Simulation summary

K$_3$Mg$_2$PCl$_4$ [R$\bar{3}$m, no. 166] by G0W0 with the Wannier-Mott model (from r2SCAN) (remark: with the Wannier-Mott model standing in for that equation, estimated for the indirect exciton, with the direct one at 4.06 eV) -> calculated E$_g$^opt (G0W0+BSE) 3.95 eV
Ga$_3$BP$_4$ [P$\bar{4}$3m, no. 215] by GGA-PBEsol (remark: doubtful) -> direction-averaged optical dielectric constant 11.14, direction-averaged n(0) 3.338
SrAl$_2$Si$_2$O$_8$ [P$\bar{3}$, no. 147] by r²SCAN -> ε$_s$ 6.3
TiTa$_2$ [Cmcm, no. 63] by DFT-LDA -> near-Fermi-level density of states (DOS, window half-width ≈ 0.2 eV) 1.681 states/eV per atom
NaCuCo2O4 [P-3m1] by r2SCANh -> calculated band gap E$_g$ 2.24 eV
RbK2As7 [P1] by r2SCAN+rVV10 -> ρ 3.59 g/cc, formation energy ΔE$_{cp}$ relative to the most competing phases 14 meV atom⁻¹, cohesive energy per atom 2.84 eV/atom
RbRuClF$_4$ [Ima2, no. 46] by r²SCAN -> ρ 3.62 g/cc, formation energy ΔE$_{cp}$ relative to the most competing phases 59 meV atom⁻¹, cohesive energy per atom 3.80 eV/atom
layered perovskite Sr$_2$MoO$_4$, P = 8 GPa by GGA-PBE -> calculated band gap E$_g$ 0.00 eV [experimental value: Sr2MoO4 (I4/mmm) at ambient pressure: band gap 0 eV (a metal, no gap)]
antifluorite Na$_2$Se [Fm$\bar{3}$m, no. 225], +3% (001) biaxial strain, out-of-plane dimension fixed by PBE+D3(BJ) -> calculated E$_g$^dir 1.837 eV
beta-VO(PO$_4$) by Boltzmann equation in r2SCAN -> coherence fraction κ$_C$/(κ$_P$ + κ$_C$) at room temperature from r2SCAN BTE calculations 9 %, isotropic average of the lattice thermal conductivity tensor at room temperature (Boltzmann transport, r2SCAN meta-GGA) 5.33 W/m·K, κ$_{ph}$ anisotropy (most conductive over least conductive direction) at room temperature in r2SCAN 3.0, r2SCAN phonon thermal conductivity κ$_{ph}$ in the direction of poorest heat conduction at room temperature 3.15 W/m·K, mean phonon Γ/ω (r2SCAN, 300 K) 1.8 %
Li$_5$MgAlSn [R3m, no. 160] by r2SCAN, for the best-conducting or the mean polarisation -> first plasmon energy E$_p$ (best-conducting or mean polarisation) 1.82 eV
Cs$_2$GeTeO$_6$ [P$\bar{3}$1c, no. 163] by r2SCAN+rVV10 -> modulus of rigidity 22.2 GPa, Young's modulus of elasticity 54.6 GPa
Pr$_2$Ta$_2$O$_7$Cl$_2$ [C2/m, no. 12] by r²SCAN -> ε$_s$ 25.1
LiPt3B [P-62m] by r²SCAN -> formation enthalpy -0.38 eV/atom
HGaO$_2$ [Pnnm, no. 58], keeping the HAlO$_2$ lattice by GGA-PBEsol -> avg. NN distance r$_{NN}$ 1.373 Å, average distance from the Ga site to its 6 nearest neighbors 1.933 Å
ZrWS$_4$ [P2/m, no. 10] by rVV10 -> cell volume per atom 20.4 A^3/atom
MgCd(SCN)$_4$ [Pc, no. 7] by HSE06, on the structure from r2SCAN, of the electrons alone, at long wavelengths -> optical birefringence from the HSE06 hybrid functional 0.245, n (HSE06) 1.623
tetragonal CsPb2Br5 [I4/mcm] by r2SCANh -> calculated minimum direct band gap 4.28 eV, ρ 5.57 g/cc
Cu2SmSi2 [I4/mmm, #139] by r²SCAN (remark: 4f moments left out) -> net spin moment 0.00 μ_B/atom
CoWCl5 [Cmme] by r2SCAN+U+rVV10 -> calculated minimum direct band gap 3.08 eV
BaAu$_2$S$_2$ [I4/mmm, no. 139] by GGA-PBE -> near-Fermi-level density of states (DOS, window half-width ≈ 0.2 eV) 0.034 states/eV per atom
MnO2 [Cmcm] by r2SCAN+U -> energy by which FM order is favored over the best competing order -19.3 meV per magnetic atom
B$_2$AsSb [R3m, no. 160], (11$\bar{2}$0) in-plane biaxial strain of +3% by GGA-PBE -> calculated band gap E$_g$ 0.45 eV
β-SrHfS$_3$, gap: HSE06, wavelength: 450, thickness: 500 by r2SCAN with independent particles and HSE06's gap, where absorption reaches 1 per μm -> optical absorption edge taken at α = 1 μm⁻¹ 2.38 eV
C15 ZrZn$_2$ [Fd$\bar{3}$m, no. 227] by GGA-PBEsol -> cell volume per atom 16.1 A^3/atom [experimental value: volume 16.86 Å³/atom (diffraction)]
rhombohedral SnTe by PET-OMAD-S (machine-learned potential) -> cell volume per atom 31.0 A^3/atom [experimental value: SnTe (Fm-3m): volume 31.55 Å³/atom (diffraction)]
CrBO$_3$ [R$\bar{3}$c, no. 167] by r²SCAN -> formation enthalpy -2.52 eV/atom
potarite (PdHg) [P4/mmm, no. 123] by GGA-PBE -> near-Fermi-level density of states (DOS, window half-width ≈ 0.2 eV) 0.249 states/eV per atom, average Fermi velocity 9.958 10⁵ m/s
V2CN [P-6m2] by PET-OMat-S (machine-learned potential) -> G$_{Hill}$ 86.96 GPa, Young's modulus (Voigt–Reuss–Hill average) 233.4 GPa, isotropic Poisson ratio (VRH) 0.342, longitudinal sound speed in the polycrystalline material 8.436 km/s, aggregate shear-wave velocity V$_S$ 4.131 km/s, Debye temperature from elastic constants 632.4 K
Sr$_2$AuAs [Fm$\bar{3}$m, no. 225] by r²SCAN -> ρ 6.74 g/cc, formation energy ΔE$_{cp}$ relative to the most competing phases 41 meV atom⁻¹, cohesive energy per atom 3.58 eV/atom
tellurite (TeO$_2$) by r²SCAN -> m$_h$* along the heaviest direction 2.72 m0, energy separation between the highest and second-highest valence bands at the VBM k-point 0.26 eV, minimum energy separation to the next conduction band for states near the CBM 0.45 eV, minimum splitting between the top two valence bands near the VBM 0.00 eV, energy separation between the CBM and the opposite-spin conduction band edge 0.00 eV, splitting between the spin-up and spin-down valence band maxima 0.00 eV
LiScTe$_2$ [P$\bar{3}$m1, no. 164] by HSE -> calculated minimum direct band gap 2.10 eV